formula  symmetry  system  functional  result  experimental value
Ca4FeO5  C2/m, monoclinic  -  r2SCAN+U  mean Bader basin volume (Ca) 11.3 Å³; mean Bader basin volume (Fe) 11.0 Å³; mean Bader basin volume (O) 14.8 Å³  -
ZrNbW  Imma  -  r²SCAN  resistivity times mean free path along worst axis 11.5 ×10⁻¹⁶ Ω m²  -
Ag2Au4In  Cm, monoclinic  -  HSE06  density of states within about 0.4 eV of the Fermi level 0.241 states/eV per atom; highest zone-centre vibration of the computed cell 136.6 cm⁻¹  -
full-Heusler MnRh2Sb  Fm-3m, cubic  -  PBEsol+DMFT  largest lasting moment of a d shell in the paramagnet 3.925 μB; largest instantaneous moment of a d shell 4.019 μB  -
BrOSeU  R3m, rhombohedral  -  r2SCAN+rVV10  site moments (U) 1.03 μB; site moments (O) -0.06 μB; site moments (Se) -0.15 μB  -
Ca2O6TaYb  Pc, monoclinic  -  r²SCAN  sizes of spin moments (with spin-orbit coupling, Yb) 0.85 μB; net spin moment (with spin-orbit coupling) 0.92 μB per formula unit  -
zinc oxide  -  Sn_Zn–F_O center  r²SCAN  metastable transition level above valence band (+3/+2) 0.83 eV; metastable transition level above valence band (+2/+1) 0.11 eV  -
Mg2STe  R3m, rhombohedral  -  r2SCAN+SOC  undoped Seebeck coefficient (a, 900 K) -213 μV/K; undoped Seebeck coefficient (c, 900 K) -1136 μV/K  -
NaTlOsCl6  C2  -  r2SCAN+rVV10  distance to the next valence band of its spin 0.44 eV  -
BeAg2SnS4  I-4  Ge substituting for Sn, 1 in 4  r²SCAN  calculated widest gap near the Fermi level 1.528 eV; calculated gap between filled and empty levels 1.528 eV  -
Ti2WZr  P4/mmm, tetragonal  -  r²SCAN  formation energy 0.1 eV/atom  -
KIrSi  P4/nmm  -  r2SCAN+rVV10  states at Fermi level with spin-orbit coupling 0.15 per eV per atom; cohesive energy with spin-orbit coupling 4.65 eV/atom  -
Eu2AlTiO6  P21/c  -  r²SCAN  magnetisation 1.36 T; spin polarisation at Fermi level 100 %  -
Ca5Bi3O  I4/mcm  -  r2SCAN+rVV10  width of hyperbolic range 0.49 eV; mean interband ε2 from 800 to 2500 nm 2.3  -
B2BiFO4  P32, trigonal  O_F, optimal growth conditions for forming the defect  r2SCAN with HSE06 band edges  formation energy with Fermi level in mid gap 0.22 eV  -
HfN2Zr3  P-3m1, trigonal  ISPIN = 1  r²SCAN  formation energy -1.3 eV/atom  -
BaCa26O54  I4/mmm, tetragonal  -  r²SCAN  density 3.44 g/cm³; energy above competing phases 88 meV/atom; cohesive energy 4.66 eV/atom  -
C14H18N2O5  P-1, triclinic  -  r2SCAN+rVV10  energy above hull 148 meV/atom; cohesive energy 4.81 eV/atom; density 1.49 g/cm³  -
CoO5Tc  C2/c, monoclinic  -  r2SCAN+U shifted to the HSE06 gap  calculated onset above band gap 0.04 eV; onset of direct absorption at 10 per μm 3.01 eV; direct absorption at 589 nm 0.00 per μm; efficiency of an ideal solar cell 0.5 μm thick by direct absorption 9.8 %  -
AlBe2CuTe4  I-42m, tetragonal  -  vdW-DF2  lowest optical phonon at the zone centre (negative if imaginary) 71.83 cm⁻¹  -
C4CuN4Ni  -  neutral V_C in a sheet, cell size N_atoms = 20  PBEsol  ionization energy 6.4 eV  -
β-beryllium oxide  -  -  HSE06  calculated widest gap near the Fermi level 9.176 eV; calculated gap between filled and empty levels 9.176 eV  BeO (wurtzite, P63mc): band gap 10.6 eV
AgK2Pd3  R-3m, rhombohedral  -  r²SCAN  permittivity at 633 nm (ε1) -0.33; permittivity at 633 nm (ε2) 15  -
BBiPbS4  P21, monoclinic  -  r2SCAN+rVV10  electron density of states mass 0.86 m_e; effective density of conduction states at 300 K 2e+19 per cm³; distance to the next conduction band 0.29 eV; hole mass 1.7 m_e; hole density of states mass 2.2 m_e; effective density of valence states at 300 K 8.4e+19 per cm³  -